How well do first-principles methods describe ZrO2 (P42/nmc)?

### Band gap
| source | value | notes |
|---|---|---|
| lab | 5.8 eV | tetragonal |
| lab | 5.78 eV | tetragonal, direct |
| LDA (VWN) | 3.94 eV | calculated |
| PBE0 | 6.49 eV | calculated |
| PBEsol0 | 6.40 eV | calculated |
| MN15 | 7.51 eV | calculated |
| LAK | 4.72 eV | calculated |
| DFT (PBEsol) | 3.99 eV | calculated |
| HSE06 hybrid DFT | 5.71 eV | calculated |
| DFT-LDA | 3.94 eV | calculated |
| mBJ | 5.03 eV | calculated |
| PBE+rVV10L | 4.07 eV | calculated |
| GW (G0W0 from LDA) | 5.75 eV | calculated |
| GW (G0W0 from r2SCAN) | 6.06 eV | calculated |
| GW (G0W0 from PBE) | 5.53 eV | calculated |
| r2SCAN meta-GGA | 4.60 eV | calculated |

### Highest zone-center phonon (calculated without LO-TO splitting)
| source | value | notes |
|---|---|---|
| lab | 648 cm⁻¹ | tetragonal, powder, Raman spectroscopy |
| MACE-MPA-0 (machine-learned potential) | 597.6 cm⁻¹ | calculated |
| DFT (PBE) | 621 cm⁻¹ | calculated |
| vdW-DF | 616.5 cm⁻¹ | calculated |
| DFT-LDA | 661.6 cm⁻¹ | calculated |
| DFT (PBEsol) | 641.4 cm⁻¹ | calculated |
| r2SCAN meta-GGA | 647 cm⁻¹ | calculated |
| r2SCAN+D3(BJ) | 656.2 cm⁻¹ | calculated |
| BLYP | 610.9 cm⁻¹ | calculated |
| PBEsol+SOC | 639.6 cm⁻¹ | calculated |
| PBE0 | 661 cm⁻¹ | calculated |
| PET-MAD-S 1.6+D3(BJ) (machine-learned potential) | 653.2 cm⁻¹ | calculated |
| PET-OMAD-S (machine-learned potential) | 631.6 cm⁻¹ | calculated |
| revPBE | 612.4 cm⁻¹ | calculated |
| r2SCAN+SOC | 647 cm⁻¹ | calculated |

### Thermal expansion at 300 K
| source | value | notes |
|---|---|---|
| lab | 10 10⁻⁶/K | tetragonal, ceramic, yttria-stabilised (Y-TZP) |
| lab | 10.5 10⁻⁶/K | tetragonal, 273 to 1273 K |
| lab | 8.4 10⁻⁶/K | TZP ceramic |
| lab | 10.4 10⁻⁶/K | tetragonal |
| DFT (PBEsol) | 10.29 10⁻⁶/K | calculated |
| r2SCAN meta-GGA | 10.7 10⁻⁶/K | calculated |
| r2SCAN, quasi-harmonic to first order | 10.6 10⁻⁶/K | calculated |
| PET-OMAD-S (machine-learned potential) | 10.38 10⁻⁶/K | calculated |

### Heat capacity at 300 K
| source | value | notes |
|---|---|---|
| lab | 51.6 J/(mol K) | heat capacity, tetragonal, ceramic, 298 K |
| r2SCAN, quasi-harmonic to first order, at constant pressure, with the electrons' part, if any | 57.9 J/(K mol ZrO2) | calculated |
| DFT (PBEsol) | 57.96 J/(K mol ZrO2) | calculated |
| PET-OMAD-S (machine-learned potential) | 58.29 J/(K mol ZrO2) | calculated |
| r2SCAN meta-GGA | 57.87 J/(K mol ZrO2) | calculated |

### Young's modulus
| source | value | notes |
|---|---|---|
| lab | 207 GPa | tetragonal, ceramic |
| lab | 210 GPa | tetragonal, ceramic, approximate value, Y2O3-stabilised |
| lab | 200 GPa | tetragonal, ceramic |
| SevenNet-0 (machine-learned potential) | 108 GPa | calculated |
| AM05 | 211.6 GPa | calculated |
| DFT-LDA | 225.7 GPa | calculated |
| PET-OMAD-S (machine-learned potential) | 210.5 GPa | calculated |
| PET-OMAD-S+D3(BJ) (machine-learned potential) | 236.9 GPa | calculated |
| MACE-MPA-0+D3(BJ) (machine-learned potential) | 143.5 GPa | calculated |
| r2SCAN meta-GGA | 188 GPa | calculated |
| PET-MAD-S 1.6+D3(BJ) (machine-learned potential) | 203.5 GPa | calculated |
| DFT (PBE) | 132.4 GPa | calculated |
| DFT (PBEsol) | 203.3 GPa | calculated |
| optB88-vdW | 161.9 GPa | calculated |
| PET-OMat-S (machine-learned potential) | 156.9 GPa | calculated |
| PET-MAD-S 1.6 (machine-learned potential) | 183 GPa | calculated |
| vdW-DF-cx | 221 GPa | calculated |

### Lattice constant a
| source | value | notes |
|---|---|---|
| lab | 5.11 Å | tetragonal, face-centred fluorite-type cell |
| lab | 3.596 Å | diffraction |
| lab | 3.599 Å | powder X-ray diffraction |
| PBE+D3 | 3.601 Å | calculated |
| r2SCAN+D4 | 3.595 Å | calculated |
| r2SCAN+D3 | 3.593 Å | calculated |
| revPBE | 3.638 Å | calculated |
| r2SCAN0 | 3.581 Å | calculated |
| HSE06 hybrid DFT | 3.589 Å | calculated |
| r2SCAN meta-GGA | 3.601 Å | calculated |
| r2SCAN+rVV10 | 3.594 Å | calculated |
| DFT (PBE) | 3.621 Å | calculated |
| HSE06+D3 | 3.564 Å | calculated |
| r2SCANh | 3.593 Å | calculated |
| DFT (PBEsol) | 3.585 Å | calculated |
| PBE0 | 3.59 Å | calculated |
| DFT-LDA | 3.557 Å | calculated |